Simulation summary

Ac2CdMnO6 in C2/m
functional: r2SCAN+U
conduction-band density-of-states effective mass: 1.0 m_e
effective density of states in the conduction band at room temperature: 2.5e+19 per cm³
ΔE to next CB (same spin): 0.66 eV
effective mass of holes: 2.0 m_e
hole density-of-states effective mass: 4.7 m_e
effective DOS Nv (T = 300 K): 2.6e+20 per cm³

gold silver gallium antimonide (Au7AgGa2Sb2) in I4/mmm
functional: HSE06
density of electronic states g(E) within roughly 0.4 eV on either side of the Fermi level: 0.332 states/eV per atom

Ag2GeO3 in Cmc2_1, free holes
functional: r2SCAN with spin–orbit coupling
remark: The undoped crystal's own electrons and holes change the coefficient by 10 μV/K or more up to 10¹⁸ per cm³ at 300 K, up to 10²⁰ at 600 K and up to 10²⁰ at 900 K, and the second set's often at heavier doping and lower temperature too. Those values, of which some even have their sign reversed, hang on the gap, and on giving electrons and holes the same relaxation time. r2SCAN usually makes a gap too narrow. HSE06 gives these bands a gap of 1.18 eV
maximum S²σ/τ at room temperature: 9.4 ×10¹⁰ W/(m K² s)
maximum S²σ/τ at 600 K: 25 ×10¹⁰ W/(m K² s)
maximum S²σ/τ at 900 K: 31 ×10¹⁰ W/(m K² s)

Cs2RuO4 in Pnma
functional: r2SCAN
bulk modulus B0: 23 GPa

NbSe2(0001) (P6_3/mmc) grown on AlGaN2(010) (Pmc2_1) [wurtzite (10-10)]
functional: r2SCAN+rVV10
smallest cross-interface atomic separation: 2.38 Å
interfacial dipole: 0.759 eV

strontium aluminum oxide (Sr3Al2O6) in I4/mmm, 300 K
functional: r2SCAN
κ_lat (a axis): 10 W/mK
κ_lat (b axis): 10 W/mK
LTC along the c-axis: 6.3 W/mK

Ca-Pd-Al compound Ca3Pd4Al4 in Immm
functional: r2SCAN
ε2 at 3 eV excluding the intraband (Drude) term: 8.5
ε2 at 5 eV excluding the intraband (Drude) term: 4.2

clinopyroxene MnGeO3
functional: r2SCAN+U
ΔE_hull: 0.0 meV atom⁻¹
crystal density: 4.89 g/cc
experiment: MnGeO3 (orthopyroxene, Pbca): density = 4.777 g/cm³ (calculated from lattice constants, X-ray diffraction)

NaHg2IO6 in R-3
functional: r2SCAN shifted to the HSE06 gap
calculated optical absorption onset relative to Eg: 0.98 eV
direct absorption onset at α = 10 μm⁻¹: 3.45 eV
589 nm absorption coefficient due to k-conserving transitions: 0.00 per μm
ideal solar cell efficiency η (thickness L = 0.5 μm, direct absorption): 3.8 %

Pd2BiAs in R-3m
functional: r2SCAN
Pd 4d orbital occupancy per atom: 9.2
centre of gravity of the occupied Pd 4d states with respect to the Fermi energy: -3.35 eV
Bi 6s orbital occupancy per atom: 1.9
centre of gravity of the occupied Bi 6s states with respect to the Fermi energy: -10.82 eV
Bi 6p orbital occupancy per atom: 2.9
centre of gravity of the occupied Bi 6p states with respect to the Fermi energy: -3.08 eV

Ge(BF4)2 in C2
functional: r2SCAN and r2SCAN+rVV10
remark: signs depend on the cell's orientation
Pockels tensor component r12: 1.54 pm/V
Pockels tensor component r52: -1.31 pm/V

SrBeSi2N4 in P-62c
functional: HSE06
calculated E_gap: 4.21 eV

zinc iron vanadium oxide (ZnFeVO5) in C2/c
functional: r2SCAN+U
shear modulus: 50 GPa
Young's modulus of elasticity: 132 GPa

SrAg2GeSi in Fmm2
functional: MS1
density of electronic states g(E) within roughly 0.4 eV on either side of the Fermi level: 0.308 states/eV per atom

Ce-Au-In compound CeAu2In4 in Pnma
functional: r2SCAN
Fermi-level density of states: 0.34 per eV per atom

TaS in R-3m
functional: r2SCAN+rVV10
magnetization M: 0.00 Bohr magnetons per atom

Ruddlesden–Popper Sr3Ti2O7 in I4/mmm, O interstitial, growth conditions giving the lowest defect formation energy
functional: r2SCAN with HSE06 band edges
formation energy at the VBM for charge state +1: 1.00 eV
formation energy at the VBM for charge state 0: 1.83 eV
formation energy at the VBM for charge state -1: 4.43 eV
formation energy at the VBM for charge state -2: 6.49 eV

GaN, Ca migration by the interstitial mechanism, wurtzite, charge +2
functional: HSE06
remark: r2SCAN's value in the smaller cell, where this and the later corrections are taken, differs from the larger cell's by 0.28 eV; this method missed its lab check
migration energy within the (0 0 1) plane: 1.29 eV

(100) SmBS3 surface in Pna2_1, outermost layer half a plane of S, subsurface Sm, B, S, S, S, S, B, Sm and 2 S, from the bulk band edges
functional: r2SCAN
remark: 4f levels left out
E_vac − E_VBM: 6.19 eV

Hf-Mn-In compound Hf3Mn2In in P4/mmm
functional: r2SCAN
Hf-5d N(EF) per eV per Hf atom: 0.28
Mn-3d N(EF) per eV per Mn atom: 0.34
In-5s N(EF) per eV per In atom: 0.008
In-5p N(EF) per eV per In atom: 0.21

Ti2WO6 in C2/m, neutral O vacancy, site 8j at 0.17 0.17 0.76, O-rich
functional: r2SCAN+U
formation energy: 5.55 eV

MgFeO2 in I41/amd
functional: r2SCAN
crystal density: 4.889 g/cc
average nearest-neighbor distance: 2.073 Å
length of lattice vector a: 4.219 Å
c-axis length: 8.558 Å
average Fe-site bond length (6 nearest neighbors): 2.147 Å

C18H16S2 in P-1
functional: r2SCAN+rVV10
average QTAIM charge of C: -0.05 e
average QTAIM charge of H: 0.03 e
average QTAIM charge of S: 0.19 e

ScVRu2 in P4/mmm
functional: r2SCAN
ε2 at 3 eV excluding the intraband (Drude) term: 28
ε2 at 5 eV excluding the intraband (Drude) term: 13

Pd-Pt-Au compound Pd3PtAu4 in I4/mmm
functional: r2SCAN
average QTAIM charge of Pd: 0.09 e
average QTAIM charge of Pt: -0.13 e
average QTAIM charge of Au: -0.04 e

ZrW2O8 in P-1
functional: HSE06
calculated minimum vertical gap between the valence and conduction bands: 3.50 eV
experiment: ZrW2O8 (P213): band gap = 4.0 eV

La2GaAlO6 in R-3
functional: r2SCAN
crystal density: 6.88 g/cc
ΔE vs. competing phases: 5 meV atom⁻¹
cohesive energy: 6.41 eV per atom

Mn-Ag-Zn-In compound MnAgZnIn in P4mm
functional: HSE06
remark: doubtful: it relaxed to a cell whose proportions differ from the given one's by over 8%
lowest zone-centre optic mode frequency (negative when imaginary): 69.75 cm-1

Cu3PSe2S2 in Pmn21, Se vacancy, site 2a at 0 0.14 0.61, in the growth that favours it most
functional: r2SCAN with HSE06 band edges
remark: further charges may be stable
formation energy at the VBM for charge state 0: 0.92 eV

ZnAl1.5In0.5Te4 in I-4, random-alloy phase
functional: r2SCAN+rVV10
ΔH_mix: 2.3 meV atom⁻¹
interaction parameter Ω: 0.043 eV per shared site
crystal density: 5.13 g/cc
(V − V_Vegard)/V_Vegard: 0.0 %

PbTiAs2O8 in P-3
functional: r2SCAN
onset of the high-absorption region (α ≥ 10/μm): 3.498 eV
power reflection coefficient at 589 nm: 14.36 %
index of refraction at 589 nm: 2.220
imaginary part of the refractive index at 589 nm: 0.000
index of refraction at 193 nm: 2.356
imaginary part of the refractive index at 193 nm: 1.371

zirconium nitride (Zr3N) in P6_322, (10-10) surface
functional: r2SCAN
γ_surf: 1.99 J m⁻²